Formula; Symmetry; Case; Method; Remark; Result; experiment
V2Ti2C3N; R-3m; -; DFT-HSE06; -; "second-order elastic constant C33 597.6 GPa; second-order elastic constant C44 239.1 GPa; VRH Poisson's ratio 0.209; aggregate compressional wave velocity VP 10.55 km s⁻¹; isotropic aggregate VS 6.400 km s⁻¹; Debye temperature derived from elastic moduli 1007 K"; V2Ti2C3N (alloy, Fm-3m): Poisson's ratio 0.2 (sound velocity)
CuNi6Fe5; Cmmm; -; DFT-PBEsol; -; "aggregate compressional wave velocity VP 6.173 km s⁻¹; isotropic aggregate VS 3.324 km s⁻¹; Debye temperature derived from elastic moduli 500.0 K"; -
InPt3Sr2Ge4; P-4m2; neutral Pt monovacancy (5-fold site), 30-site supercell; r²SCAN+SOC; -; DOS near EF (about ±0.4 eV) 0.393 states/eV per atom; -
Cu2SrGeSe4; Ama2; N atom occupying a Se lattice site, 4b (0.25, 0.05, 0.25); DFT-HSE06; further charges may be stable; "(1-/0) acceptor level above the valence band 0.31 eV; (1-/0) acceptor level below the conduction band 1.39 eV"; -
BaBi3Ge3As5O24; P3; temperature: 300; DFT-HSE06; -; phonon thermal conductivity along c at 300 K from Boltzmann transport calculations with the HSE06 hybrid functional 2.96 W m⁻¹ K⁻¹; -
Pt3CaGe2; C2/m; -; DFT-r2SCAN; -; "closest Pt–Ge contact distance 2.42 Å; closest Ca–Ge contact distance 3.07 Å; closest Ca–Pt contact distance 3.13 Å"; -
4H-SiC–a-Zr0.7B0.3O1.35N0.34 interface; -; -; r²SCAN with hybrid band edges; a learned potential made the glass; ΔEv (barrier for holes) 1.301 eV; -
(010) AgSr2Ge2 surface; C2/m; 9.3-Å-thick slab; DFT-PBEsol; -; DOS near EF (about ±0.2 eV) 0.535 states/eV per atom; -
PdHoSb; F-43m; -; DFT-r2SCAN; -; "electron density-of-states effective mass 2.4 m_0; conduction-band effective DOS at 300 K 9.4e+19 cm^-3; energy separation to the next conduction band 1.89 eV; effective mass (holes) 0.21 m_0; hole density-of-states effective mass 0.62 m_0; effective density of states at the valence band edge at 300 K 1.2e+19 cm^-3"; -
SmIO5; C2/c; -; DFT-HSE06; 4f levels left out; calculated bandgap 3.14 eV; -
Cr4TaHf; F-43m; -; DFT-r2SCAN; -; bulk modulus B0 231 GPa; -
Pd2YLa; Amm2; -; DFT-r2SCAN; -; "reflectivity at 450 nm 43 %; reflectivity at 550 nm 49 %; reflectivity at 633 nm 51 %; reflectivity at 650 nm 50 %"; -
SnGeTe2; R3m; -; r²SCAN+rVV10; without LO-TO splitting; highest Γ-point phonon frequency 185 cm^-1; -
V2NbBaO8; P-3m1; -; DFT-HSE06; -; "largest sphere-integrated V moment magnitude 0.24 μ_B; largest sphere-integrated Nb moment magnitude 0.23 μ_B"; -
WScSr2O6; P-1; -; r²SCAN+U; -; "elastic stiffness constant C11 215 GPa; elastic stiffness constant C12 124 GPa; elastic stiffness constant C13 139 GPa; elastic stiffness constant C22 236 GPa; elastic stiffness constant C23 132 GPa; elastic stiffness constant C33 238 GPa"; -
(331) NiMgPr4 surface; F-43m; spin-unpolarized; DFT-r2SCAN; -; specific surface energy 0.96 J/m²; -
Sn2PtPd3Gd2; P3m1; -; DFT-r2SCAN; -; "closest Pd–Sn contact distance 2.74 Å; closest Pt–Sn contact distance 2.74 Å; closest Gd–Pd contact distance 3.01 Å; closest Gd–Pt contact distance 3.02 Å"; -
VGeO4; I-4; uniaxial strain ε = -1% along [001]; HISS; -; lowest optical phonon frequency at Γ (imaginary shown as negative) 127.0 cm^-1; -
CeBaNa2Br8; P2/m; -; r²SCAN+rVV10; -; "E_hull 78 meV/atom; atomization energy per atom 3.62 eV/atom; crystal density 3.80 g/cm3"; -
VSnZnF6; P-31c; -; r²SCAN+U; -; "ab-plane hole mass 24 m_0; mh* along c 23 m_0"; -
NiMg2; I4/mmm; -; DFT-r2SCAN; -; magnetic moment at the Ni site 0.40 μ_B; -
ZnCu2GeSe2S2; Pmn2_1; -; DFT-HSE06; -; "calculated smallest valence-to-conduction band separation at the same k-point 1.46 eV; calculated band gap including spin-orbit coupling 1.44 eV"; ZnCu2GeSe2S2 (alloy, I-4): band gap 1.69 eV (film, external quantum efficiency edge)
Heusler AlZnCu2; -; -; DFT-r2SCAN; -; "colour parameter L* 82; a* value -2; color parameter b* -3; CIELAB chroma 4"; -
Mn2TaTi; P4/mmm; -; DFT-r2SCAN; -; "elastic stiffness constant C11 304 GPa; elastic stiffness constant C12 179 GPa; elastic stiffness constant C13 116 GPa; elastic stiffness constant C33 382 GPa; elastic stiffness constant C44 62.1 GPa; elastic stiffness constant C66 128 GPa"; -
Pd14NiSb; Amm2; -; DFT-r2SCAN; -; "closest Ni–Pd contact distance 2.65 Å; closest Pd–Sb contact distance 2.69 Å; shortest Pd–Pd distance 2.73 Å"; -
GeS; P21/m; F on S's site; r²SCAN+rVV10 with HSE06 band edges; The perfect crystal gains by a distortion that a defect or a carrier set off in another calculation, so it is probably unstable at 0 K, and these numbers are for the undistorted form; "0–0 transition energy for electron capture starting from charge state 0 0.26 eV; Franck–Condon shift for electron capture at charge 0 0.62 eV"; -
Pmmn Ag3Sn(100)/P6_3mc InN(10-10); -; -; r²SCAN+rVV10; -; "shortest interatomic distance across the interface 2.18 Å; interface dipole -0.12 eV"; -
Hf2Sb3Te; Cm; -; r²SCAN+rVV10; -; "crystal density 9.58 g/cm3; formation energy ΔEcp relative to the most competing phases 26 meV/atom; atomization energy per atom 4.65 eV/atom; DOS at the Fermi level 0.38 per eV per atom"; -
Pt3TaCa2Si4; P-4m2; -; DFT-r2SCAN; metallic, and in good metals electrons carry most of the heat; "ratio of bulk modulus to shear modulus 2.93; speed of sound (longitudinal) 4.70 km s⁻¹; transverse speed of sound 2.28 km s⁻¹; average acoustic velocity 2.56 km s⁻¹; Debye temperature 291 K; minimum lattice contribution to the thermal conductivity 0.75 W m⁻¹ K⁻¹"; -
Hf5In; P-62m; -; MACE-MPA-0 (machine-learned potential); -; "arithmetic mean of the Voigt and Reuss shear moduli 45.01 GPa; Hill Young's modulus EH 119.3 GPa; second-order elastic constant C11 161.9 GPa; second-order elastic constant C12 87.06 GPa; second-order elastic constant C13 84.31 GPa; second-order elastic constant C33 193.8 GPa"; -
NbRbCs2Te4; I-42m; -; r²SCAN+rVV10; -; electron effective mass 0.94 m_0; -
CoRbSe2; I-4m2; -; DFT-PBEsol; -; "DOS near EF (about ±0.2 eV) 0.915 states/eV per atom; arithmetic mean of the Voigt and Reuss shear moduli 22.39 GPa; Hill Young's modulus EH 56.47 GPa; second-order elastic constant C11 84.18 GPa; second-order elastic constant C12 23.50 GPa; second-order elastic constant C13 26.98 GPa"; -